Simulation summary

Within r2SCAN meta-GGA, Ag₇Au₅ [Pmm2] is found to have a unscreened plasma energy of free electrons of 7.99 eV, a least unscreened plasma energy over polarisations of 7.48 eV, a plasmonic quality −ε1/ε2 at 633 nm of 8.5, a sunlight absorbed by an opaque piece of 14 %, a daylight through a 10 nm film of 64 % and a width of hyperbolic range of 0.00 eV. Within r2SCAN meta-GGA, Au₉Sn [C2/m] is found to have a unscreened plasma energy of free electrons of 6.85 eV, a least unscreened plasma energy over polarisations of 6.36 eV, a plasmonic quality −ε1/ε2 at 633 nm of 1.9, a sunlight absorbed by an opaque piece of 23 %, a daylight through a 10 nm film of 40 % and a width of hyperbolic range of 0.00 eV. Within r2SCAN meta-GGA, CaPt2In3 [Pn-3m] is found to have an electrons per atom (filled shells, Pt 5d) of 9.2, a band centre from the Fermi level (filled shells, Pt 5d) of -3.34 eV, an electrons per atom (filled shells, In 5s) of 1.3, a band centre from the Fermi level (filled shells, In 5s) of -5.56 eV, an electrons per atom (filled shells, In 5p) of 2.0 and a band centre from the Fermi level (filled shells, In 5p) of -3.14 eV. Within r²SCAN+rVV10, Cu2HgSnTe4 [I-42m] (at 300 K) is found to have a lattice thermal conductivity of 2.5 W/(m K), an isotopically pure lattice thermal conductivity of 2.5 W/(m K), a lattice thermal conductivity in 100 nm grains of 1.4 W/(m K), a lattice thermal diffusivity of 1.9 mm²/s, an isochoric heat capacity of 1.35 MJ/(m³ K) and a heat capacity weighted anharmonic linewidth percent of frequency of 2.4. In the lab, it shows a thermal conductivity of 1.1 W/(m K) (295 K, less the electrons' part, lattice part). Within r²SCAN+SOC, In₄GeSb₂Te [I-42m] (remark: The undoped crystal's own electrons and holes change the coefficient by 10 μV/K or more up to 10¹⁹ per cm³ at 300 K, up to 10¹⁹ at 600 K and up to 10¹⁹ at 900 K, and the second set's often at heavier doping and lower temperature too. Those values, of which some even have their sign reversed, hang on the gap, and on giving electrons and holes the same relaxation time. r2SCAN usually makes a gap too narrow. HSE06 gives these bands a gap of 0.22 eV) is found to have a undoped Seebeck coefficient (300 K) of -76 μV/K, a undoped Seebeck coefficient (600 K) of -69 μV/K and a undoped Seebeck coefficient (900 K) of -71 μV/K. C₁₆H₁₂FeN₆S₄ [P2₁/c] was studied in r²SCAN+rVV10, where its spin polarisation of current equals -97 %. Pd₃SnO₈ [P2/m] was studied in r2SCAN meta-GGA, where its shear modulus equals 39 GPa and its Young's modulus equals 100 GPa. Cr₃Si₄ [I4/mmm] was studied in r2SCAN meta-GGA, where its permittivity at 633 nm (ε1) equals 11 and its permittivity at 633 nm (ε2) equals 15.